Simulation summary

AuCo5La12 (C2/m, monoclinic) by r²SCAN → energy above hull 98 meV/atom, cohesive energy 4.18 eV/atom, states at Fermi level 0.67 per eV per atom, unenhanced Sommerfeld coefficient 28.3 mJ/(mol K²), density 7.04 g/cm³, formation energy with spin-orbit coupling -0.060 eV/atom
BaCdIO6 (P312) by r²SCAN → energy above hull 96 meV/atom, cohesive energy 3.57 eV/atom, states at Fermi level 0.63 per eV per atom, unenhanced Sommerfeld coefficient 13.41 mJ/(mol K²), density 5.27 g/cm³, formation energy with spin-orbit coupling -1.177 eV/atom
Sn6Ni4Sc (I-42m, tetragonal) by r²SCAN → energy above hull 102 meV/atom, cohesive energy 4.03 eV/atom, states at Fermi level 0.50 per eV per atom, unenhanced Sommerfeld coefficient 12.9 mJ/(mol K²), density 7.88 g/cm³, formation energy with spin-orbit coupling -0.190 eV/atom
Nb2HfB6 (P6/mmm, hexagonal) by r²SCAN → energy above hull 5 meV/atom, cohesive energy 7.12 eV/atom, states at Fermi level 0.25 per eV per atom, unenhanced Sommerfeld coefficient 5.22 mJ/(mol K²), density 8.39 g/cm³, formation energy with spin-orbit coupling -0.857 eV/atom
Sn4Pt2Cr (R-3m, rhombohedral) by r²SCAN → energy above hull 20 meV/atom, cohesive energy 4.34 eV/atom, states at Fermi level 0.34 per eV per atom, unenhanced Sommerfeld coefficient 5.60 mJ/(mol K²), density 10.05 g/cm³, formation energy with spin-orbit coupling -0.341 eV/atom
OsU3Na4N8 (R-3m, rhombohedral) by r²SCAN → energy above hull 120 meV/atom, cohesive energy 5.08 eV/atom, states at Fermi level 0.03 per eV per atom, unenhanced Sommerfeld coefficient 1.3 mJ/(mol K²), density 8.41 g/cm³, formation energy with spin-orbit coupling -0.932 eV/atom
Sr2Au2In (P4/mbm) by r²SCAN → energy above hull 42 meV/atom, cohesive energy 3.30 eV/atom, states at Fermi level 0.60 per eV per atom, unenhanced Sommerfeld coefficient 7.05 mJ/(mol K²), density 8.16 g/cm³, formation energy with spin-orbit coupling -0.731 eV/atom
SnZrHf (P4/nmm, tetragonal) by r²SCAN → energy above hull 47 meV/atom, cohesive energy 5.56 eV/atom, states at Fermi level 0.67 per eV per atom, unenhanced Sommerfeld coefficient 4.74 mJ/(mol K²), density 9.46 g/cm³, formation energy with spin-orbit coupling -0.454 eV/atom
PdGa3 (Cmcm) by r²SCAN → energy above hull 31 meV/atom, cohesive energy 3.47 eV/atom, states at Fermi level 0.24 per eV per atom, unenhanced Sommerfeld coefficient 2.24 mJ/(mol K²), density 7.88 g/cm³
Ni3Si4 (C2/m) by r²SCAN → energy above hull 60 meV/atom, cohesive energy 5.02 eV/atom, states at Fermi level 0.32 per eV per atom, unenhanced Sommerfeld coefficient 5.32 mJ/(mol K²), density 5.48 g/cm³
GaAu2MgSr (I-4m2, tetragonal) by r²SCAN → energy above hull 22 meV/atom, cohesive energy 3.30 eV/atom, states at Fermi level 0.50 per eV per atom, unenhanced Sommerfeld coefficient 5.95 mJ/(mol K²), density 8.52 g/cm³, formation energy with spin-orbit coupling -0.673 eV/atom
Y4SnTe2Se (P2/m) by r2SCAN+rVV10 → energy above hull 19 meV/atom, cohesive energy 5.13 eV/atom, states at Fermi level 0.37 per eV per atom, unenhanced Sommerfeld coefficient 6.88 mJ/(mol K²), density 5.99 g/cm³, formation energy with spin-orbit coupling -1.562 eV/atom
Ru5WTa2B2 (P4/mbm, tetragonal) by r²SCAN → energy above hull 0.0 meV/atom, cohesive energy 7.23 eV/atom, states at Fermi level 0.23 per eV per atom, unenhanced Sommerfeld coefficient 5.4 mJ/(mol K²), density 13.63 g/cm³, formation energy with spin-orbit coupling -0.452 eV/atom
MgNi3Zn4 (P4/mmm) by r²SCAN → energy above hull 67 meV/atom, cohesive energy 2.88 eV/atom, states at Fermi level 0.42 per eV per atom, unenhanced Sommerfeld coefficient 7.84 mJ/(mol K²), density 7.58 g/cm³
Pd6TiSc (P4/mmm, tetragonal) by r²SCAN → energy above hull 0.0 meV/atom, cohesive energy 4.94 eV/atom, states at Fermi level 0.37 per eV per atom, unenhanced Sommerfeld coefficient 6.88 mJ/(mol K²), density 9.98 g/cm³
AlCrVC (P-3m1, trigonal) by r²SCAN → energy above hull 75 meV/atom, cohesive energy 5.19 eV/atom, states at Fermi level 0.66 per eV per atom, unenhanced Sommerfeld coefficient 6.24 mJ/(mol K²), density 5.08 g/cm³
Zr2Hf (Cmcm, orthorhombic) by r²SCAN → energy above hull 42 meV/atom, cohesive energy 5.90 eV/atom, states at Fermi level 0.74 per eV per atom, unenhanced Sommerfeld coefficient 5.19 mJ/(mol K²), density 8.64 g/cm³, formation energy with spin-orbit coupling 0.010 eV/atom
Cu2Pd7Fe2 (C2/m, monoclinic) by r²SCAN → energy above hull 92 meV/atom, cohesive energy 4.24 eV/atom, states at Fermi level 0.57 per eV per atom, unenhanced Sommerfeld coefficient 14.7 mJ/(mol K²), density 10.49 g/cm³
TaZr3Mg2N6 (C2/m, monoclinic) by r²SCAN → energy above hull 69 meV/atom, cohesive energy 6.36 eV/atom, states at Fermi level 0.28 per eV per atom, unenhanced Sommerfeld coefficient 7.8 mJ/(mol K²), density 7.26 g/cm³, formation energy with spin-orbit coupling -1.593 eV/atom
Au3Pd (Pmmn, orthorhombic) by r²SCAN → energy above hull 13 meV/atom, cohesive energy 3.67 eV/atom, states at Fermi level 0.28 per eV per atom, unenhanced Sommerfeld coefficient 2.68 mJ/(mol K²), density 17.17 g/cm³, formation energy with spin-orbit coupling -0.087 eV/atom [lab value: Au3Pd (alloy, Fm-3m): formation enthalpy -32 kJ/mol (298 K, direct reaction calorimetry)]
TlNaN (C2/m, monoclinic) by r²SCAN → energy above hull 45 meV/atom, cohesive energy 2.74 eV/atom, states at Fermi level 0.32 per eV per atom, unenhanced Sommerfeld coefficient 2.28 mJ/(mol K²), density 6.37 g/cm³, formation energy with spin-orbit coupling -0.116 eV/atom
In8Pd3Sr3 (C2/m, monoclinic) by r²SCAN → energy above hull 54 meV/atom, cohesive energy 3.22 eV/atom, states at Fermi level 0.40 per eV per atom, unenhanced Sommerfeld coefficient 13.2 mJ/(mol K²), density 7.27 g/cm³
Ga2ScLa (P4/mmm, tetragonal) by r²SCAN → energy above hull 68 meV/atom, cohesive energy 4.05 eV/atom, states at Fermi level 0.55 per eV per atom, unenhanced Sommerfeld coefficient 5.16 mJ/(mol K²), density 5.98 g/cm³
CuIrY2 (Fm-3m, cubic) by r²SCAN → energy above hull 31 meV/atom, cohesive energy 5.42 eV/atom, states at Fermi level 0.57 per eV per atom, unenhanced Sommerfeld coefficient 5.40 mJ/(mol K²), density 8.89 g/cm³, formation energy with spin-orbit coupling -0.596 eV/atom
Pt3In8Ga (Pm-3m) by r²SCAN → energy above hull 0.0 meV/atom, cohesive energy 3.73 eV/atom, states at Fermi level 0.34 per eV per atom, unenhanced Sommerfeld coefficient 9.7 mJ/(mol K²), density 9.75 g/cm³, formation energy with spin-orbit coupling -0.464 eV/atom
MnCoYBaO5 (Cm, monoclinic) by r2SCAN+U → energy above hull 39 meV/atom, states at Fermi level 0.11 per eV per atom, unenhanced Sommerfeld coefficient 2.34 mJ/(mol K²), density 6.05 g/cm³
AgCu2Ca2 (C2/c, monoclinic) by r²SCAN → energy above hull 42 meV/atom, cohesive energy 3.11 eV/atom, states at Fermi level 0.39 per eV per atom, unenhanced Sommerfeld coefficient 4.60 mJ/(mol K²), density 4.94 g/cm³
Bi2Au4CaBa (R-3m, rhombohedral) by r2SCAN+rVV10 → energy above hull 136 meV/atom, cohesive energy 3.62 eV/atom, states at Fermi level 0.42 per eV per atom, unenhanced Sommerfeld coefficient 7.92 mJ/(mol K²), density 11.48 g/cm³, formation energy with spin-orbit coupling -0.484 eV/atom
Pd14CrGe (P4/mmm, tetragonal) by r²SCAN → energy above hull 34 meV/atom, cohesive energy 4.17 eV/atom, states at Fermi level 1.25 per eV per atom, unenhanced Sommerfeld coefficient 47.2 mJ/(mol K²), density 11.31 g/cm³
YTe3 (Cmcm, orthorhombic) by r2SCAN+rVV10 → energy above hull 0.0 meV/atom, cohesive energy 4.05 eV/atom, states at Fermi level 0.20 per eV per atom, unenhanced Sommerfeld coefficient 1.92 mJ/(mol K²), density 6.53 g/cm³, formation energy with spin-orbit coupling -1.075 eV/atom
Sn8NiSr2 (P4/mmm, tetragonal) by r²SCAN → energy above hull 115 meV/atom, cohesive energy 3.37 eV/atom, states at Fermi level 0.39 per eV per atom, unenhanced Sommerfeld coefficient 10.2 mJ/(mol K²), density 6.84 g/cm³, formation energy with spin-orbit coupling -0.252 eV/atom
Ni7As (Fm-3m) by r²SCAN → energy above hull 42 meV/atom, cohesive energy 4.48 eV/atom, states at Fermi level 0.89 per eV per atom, unenhanced Sommerfeld coefficient 16.88 mJ/(mol K²), density 9.27 g/cm³